Calculated properties

1. SrAs4 (P4_12_12): r2SCAN+rVV10 bulk modulus K 34 GPa
2. WMo (Fd-3m): r²SCAN bulk modulus K 297 GPa
3. clathrate-II CsNa2Si17: r²SCAN bulk modulus K 81 GPa
4. spinel CdCr2Se4 (Fd-3m): r2SCANh bulk modulus K 75 GPa; vs measured: bulk modulus 81 GPa (powder, 300 K, synchrotron XRD in helium)
5. Mg2ZnCd3Se4Te2 (Cm): GGA-PBEsol bulk modulus K 47 GPa
6. LaPdNiSb2 (P4/nmm): PET-OMat-S (machine-learned potential) bulk modulus K 94 GPa
7. HgZn6Ga2S9Cl2 (Imm2): r2SCAN+rVV10 bulk modulus K 43 GPa
8. CuTaO3 (C2/m): r²SCAN bulk modulus K 62 GPa
9. KSH (P2_1/m): r²SCAN bulk modulus K 16 GPa
10. Fe4GaAl3 (Pmmm): r²SCAN bulk modulus K 141 GPa
11. akimotoite (MgSiO3) (R-3): revPBE+D3 bulk modulus K 200 GPa; vs measured: bulk modulus 210 GPa (ilmenite, 298 K, adiabatic)
12. CoPt6Cu5 (Immm): PET-OMat-S (machine-learned potential) bulk modulus K 186 GPa
13. Y2OsC2 (Pnma): r2SCAN+rVV10 bulk modulus K 143 GPa
14. Ni2AuIn2 (P3m1): GGA-PBEsol bulk modulus K 128 GPa
15. LiLaYTaO6 (Pc): r²SCAN bulk modulus K 110 GPa
16. perovskite CaHfO3: r²SCAN bulk modulus K 170 GPa